{"formula": "CsErZnSe3 (Cmcm, 24 atoms per cell, 153 K, diffraction)", "source": "experimental", "unit cell volume": "706.9 Å³, or 29.45 Å³ per atom"}
{"formula": "Mn2Cu5P4H2O18 (P-1, 31 atoms per cell, diffraction)", "source": "experimental", "unit cell volume": "327.5 Å³, or 10.56 Å³ per atom"}
{"formula": "Zr (β (bcc), Im-3m, 2 atoms per cell, 1135 K)", "source": "experimental", "unit cell volume": "47.28 Å³, or 23.64 Å³ per atom"}
{"formula": "CoH5SeClO5 (Pnma, Z = 8, 293 K, diffraction)", "source": "experimental", "unit cell volume": "1186 Å³, or 11.40 Å³ per atom"}
{"formula": "UBi (Fm-3m, 8 atoms per cell, diffraction)", "source": "experimental", "unit cell volume": "257.7 Å³, or 32.22 Å³ per atom"}
{"formula": "Er3Fe5O12 (garnet, Ia-3d, 160 atoms per cell)", "source": "experimental", "unit cell volume": "1875 Å³, or 11.72 Å³ per atom"}
{"formula": "NbSe2 (2H, P63/mmc, 6 atoms per cell, single crystal)", "source": "experimental", "unit cell volume": "129.2 Å³, or 21.53 Å³ per atom"}
{"formula": "YS (NaCl type, Fm-3m, 8 atoms per cell)", "source": "experimental", "unit cell volume": "163.3 Å³, or 20.41 Å³ per atom"}
{"formula": "ZrPbO3 (Amm2, 10 atoms per cell, diffraction)", "source": "experimental", "unit cell volume": "143.6 Å³, or 14.36 Å³ per atom"}
{"formula": "Li2Ni12P7 (P-6, Z = 1, diffraction)", "source": "experimental", "unit cell volume": "253.5 Å³, or 12.07 Å³ per atom"}
{"formula": "ZnMn2O4 (hetaerolite, I41/amd, Z = 4)", "source": "experimental", "unit cell volume": "302.3 Å³, or 10.80 Å³ per atom"}
{"formula": "Tl2O3 (I213, Z = 16, diffraction)", "source": "experimental", "unit cell volume": "1181 Å³, or 14.76 Å³ per atom"}